DFT results

| Crystal | Symmetry | Case | Functional | Volume [Å³ per atom] | measured |
|---|---|---|---|---|---|
| Sc8ZnGa2 | C2/m | - | r²SCAN | 21.6 | - |
| AuPdSrSi2 | I-4m2 | uniaxial strain ε = -2.4% along [110] | r²SCAN | 19.0 | - |
| BaTlTeBr | R-3m | - | r2SCAN+rVV10 | 39.8 | - |
| tetragonal AgTmTe2 | - | - | MACE-MPA-0 (machine-learned potential) | 29.1 | - |
| Sc3O4 | Cmmm | - | r²SCAN | 12.1 | - |
| BiPtSr | Pnma | - | r2SCAN+rVV10 | 25.6 | - |
| SnMgCs2Se2S2 | P21212 | - | GGA-PBEsol | 30.3 | - |
| AgYCaTe2S | Cmcm | - | r2SCAN+rVV10 | 26.2 | - |
| Mo2WNb | P4/mmm | - | r2SCAN+rVV10 | 16.2 | - |
| Tl3TaO4 | I-43m | - | r²SCAN | 20.3 | - |
| CuAgPb2S2F2 | P-4m2 | - | optB88-vdW | 18.3 | - |
| C4H3N3 | Pc | +3% uniaxial strain along [001] | r2SCAN+D3(BJ)-ATM | 10.6 | unstrained C4H3N3 (Pc): volume = 10.74 Å³/atom (158 K, diffraction) |
| Zn5Au | P-62m | - | PET-OMat-S (machine-learned potential) | 15.3 | - |
| Sc2Re | P-3 | - | r²SCAN | 20.4 | - |
| MoNa3Cl6 | P-31c | - | r2SCAN+U+rVV10 | 24.4 | volume = 25.05 Å³/atom (293 K, diffraction) |
| TiRaLi2Se4 | I-42m | - | HSE | 27.1 | - |
| Al2SrBa2N4 | Pnma | - | r²SCAN | 17.1 | - |
| Ga4AlN2As3 | R3m | at 10 GPa | r²SCAN | 16.2 | - |
| Hf2ZnNi3Al2 | P-4m2 | - | GGA-PBEsol | 14.1 | - |
| Hg3SnS4 | I-42m | - | GGA-PBEsol | 27.0 | - |
| Mn3Co4 | R-3m | - | GGA-PBEsol | 10.1 | - |
| TiCoSi | Pnma | +2% uniaxial strain along [100] | GGA-PBEsol | 12.8 | - |
| AlY4SiO8N | P21/c | - | r²SCAN | 13.5 | volume = 13.43 Å³/atom (300 K, diffraction) |
| Al4MnC2 | C2/m | - | r²SCAN | 14.1 | - |